Simulation summary

formula & space group & system & theory & remark & result & experiment \\
\hline
orthorhombic ordered In0.5Ga0.5As0.75Sb0.25 & Fmm2, orthorhombic & substitutional Sn on the Sb site, 1 in every 4 substituted & DFT-r2SCAN & - & substitution energy 1.09 eV & - \\
Ag2CdGeTe3Se & Cm & Cd vacancy & r²SCAN+rVV10 with HSE06 band edges & - & unpaired electrons (charge 0) 0.00; unpaired electrons (charge -1) 1; unpaired electrons (charge -2) 0.00 & - \\
tetragonal Li2MnSe4Si & I-42m, tetragonal & +1.5% biaxial strain parallel to (001) & PET-OMat-S (machine-learned potential) & - & energy relative to the unstrained cell 2.015 meV/atom; mean in-plane stress, positive in tension 0.907 GPa & - \\
cubic InBi (indium bismuthide) & Fm-3m, cubic & - & r²SCAN+rVV10 & - & mean Bader charge (In) 0.31 e; mean Bader charge (Bi) -0.31 e & - \\
monoclinic Ca2Rh2Zn3 & C2/m, monoclinic & - & DFT-r2SCAN & - & unscreened plasma energy of free electrons 4.39 eV; least unscreened plasma energy over polarisations 3.50 eV; lowest plasmon 11.12 eV; plasmonic quality −ε1/ε2 at 633 nm 0.48; sunlight absorbed by an opaque piece 38 %; daylight through a 10 nm film 37 % & - \\
Rb2Ag2TiSe4 & C222 & - & optB88-vdW & doubtful & electron effective mass 0.97 m_e & - \\
orthorhombic AlCaGa & Pnma, orthorhombic & - & DFT-r2SCAN & - & elastic constant (C44) 49.6 GPa; elastic constant (C55) 42.7 GPa; elastic constant (C66) 42.6 GPa & - \\
orthorhombic CaNiSb & Pnma, orthorhombic & - & DFT-r2SCAN & metallic, and in good metals electrons carry most of the heat & bulk over shear modulus 1.70; longitudinal sound speed 4.80 km/s; transverse sound speed 2.76 km/s; mean sound speed 3.06 km/s; Debye temperature 332 K; minimum lattice thermal conductivity 0.76 W/(m K) & - \\
ErFe4B & P6/mmm & - & DFT-PBEsol & - & resistivity at 300 K 31.0 μΩ cm & - \\
orthorhombic AgHg2InS4 & Pmn21, orthorhombic & - & r²SCANh+SOC & - & calculated band gap 0.93 eV & - \\
tetragonal Cu4Ni2Y & I4/mmm, tetragonal & - & DFT-r2SCAN & - & resistivity times mean free path along worst axis 22.4 ×10⁻¹⁶ Ω m² & - \\
trigonal ordered Sn0.6Ge0.4Se2 & P-3m1, trigonal & substitutional Pb on the Sn site (site 2 of 2), 1 in every 9 substituted & SCAN+rVV10 & - & density of states within about 0.4 eV of the Fermi level 0.345 states/eV per atom & - \\
trigonal As2Ga5InP4 & P3m1, trigonal & - & DFT-HSE06 & - & lowest optical phonon at the zone centre (negative if imaginary) 39.45 cm⁻¹ & - \\
tetragonal H8Rb3Tc & I-42m, tetragonal & - & DFT-r2SCAN & - & mean Bader charge (Rb) 0.81 e; mean Bader charge (Tc) 0.86 e; mean Bader charge (H) -0.41 e & - \\
tetragonal BrCs2I5Tc & I4mm, tetragonal & - & DFT-HSE06 & - & calculated least direct gap 1.85 eV & - \\
cubic SrS (strontium sulfide) & Pm-3m, cubic & (111)-oriented surface, half a plane of Sr termination above S, from the bulk band edges & DFT-HSE06 & - & surface ionization energy 4.07 eV & - \\
trigonal As3B4Ga2Sb3 & P3m1, trigonal & substitutional Si on the B site (site 3 of 4), 1 in every 12 substituted & SCAN & doubtful: it includes the strain energy of another functional's geometry & substitution energy 1.14 eV & - \\
La2RuZn & P21/m & - & DFT-r2SCAN & - & permittivity at 633 nm (ε1) -2.1; permittivity at 633 nm (ε2) 24 & - \\
Heusler AlNi2Ta & - & - & PET-MAD-S 1.6 (machine-learned potential) & - & lowest optical phonon at the zone centre (negative if imaginary) 120.8 cm⁻¹ & - \\
monoclinic In2Li2Se6Si & Cc, monoclinic & substitutional Mg on the Li site, Wyckoff site 4a, x = 0.21, y = 0.3, z = 0.67 & r²SCAN+rVV10 with HSE06 band edges & further charges may be stable & unpaired electrons (charge +1) 0.00; unpaired electrons (charge 0) 1 & - \\
LiO6ScSi2 clinopyroxene & C2/c, monoclinic & - & DFT-r2SCAN & - & bulk modulus 112 GPa & bulk modulus = 111 GPa (clinopyroxene HT-C2/c) \\
tetragonal CaInLaLi4Te2 & P4/nmm, tetragonal & - & DFT-r2SCAN & the magnetic order is undecided & magnetic moment 0.06 μB/atom & - \\
rhombohedral AgLi3N4O12 & R32, rhombohedral & - & DFT-HSE06 & - & calculated band gap 4.10 eV & - \\
L10 NiPd & - & - & DFT-r2SCAN & - & magnetic moment 0.60 μB/atom & - \\
rhombohedral SnS2 (tin disulfide) & R-3m, rhombohedral & T = 300 K & r²SCAN+rVV10 & - & lattice thermal conductivity 10 W/(m K); isotopically pure lattice thermal conductivity 10 W/(m K); lattice thermal conductivity in 100 nm grains 6.4 W/(m K); lattice thermal diffusivity 6.3 mm²/s; isochoric heat capacity 1.63 MJ/(m³ K); heat capacity weighted anharmonic linewidth percent of frequency 1.9 & SnS2 (P-3m1): thermal conductivity = 3.45 W/(m K) (nanostructure, 16 nm, in the basal plane, 295 K, microfabricated thermoelectric measurement platform) \\
monoclinic La5O12V2 & C2, monoclinic & - & PBEsol+U & - & electronic permittivity 5.02; ionic permittivity 17.5; refractive index 2.24; birefringence 0.195; reflectance below the gap 0.147; electronic polarisability 38.2 Å³ per formula unit & - \\
trigonal Cd2MgO3 & P3m1, trigonal & - & DFT-r2SCAN & - & lowest optical phonon at the zone centre (negative if imaginary) 39.11 cm⁻¹; mean lattice thermal conductivity at 300 K 13.27 W/(m K); lattice thermal conductivity across the c axis at 300 K 15.72 W/(m K); lattice thermal conductivity along the c axis at 300 K 8.353 W/(m K); mean lattice thermal conductivity at 300 K with a single isotope of each element 13.82 W/(m K) & - \\
VPd2Pt5 & Pbam & - & DFT-r2SCAN & - & sizes of spin moments (with spin-orbit coupling, V) 1.19 μB; net spin moment (with spin-orbit coupling) 0.88 μB per formula unit & - \\
triclinic AsAu2PSe8 & P1, triclinic & - & rVV10 & - & calculated smallest direct gap 0.711 eV & - \\
amorphous S-Te-Sb (43 at.% Te and 7 at.% Sb, balance S) & - & - & r²SCAN+rVV10 & a learned potential made the glass; this method failed its lab check; its conductivities tend to be low & Allen-Feldman thermal conductivity (100 K) 0.135 W/(m K); Allen-Feldman thermal conductivity (150 K) 0.142 W/(m K); Allen-Feldman thermal conductivity (200 K) 0.145 W/(m K); Allen-Feldman thermal conductivity (250 K) 0.146 W/(m K); Allen-Feldman thermal conductivity (400 K) 0.148 W/(m K); Allen-Feldman thermal conductivity (500 K) 0.149 W/(m K) & - \\
antiperovskite Ca3OSn & - & Sn(3d) photoemission peak, reference: white tin, in space group 141 & DFT-r2SCAN & - & binding energy from the valence band top 484.34 eV; binding energy shift -0.56 eV; initial state part of the shift -1.01 eV; screening part of the shift 0.45 eV & - \\
tetragonal Ba2Cr2O6Sr & I4/mmm, tetragonal & - & r²SCAN+U & - & electron effective mass 0.84 m_e & - \\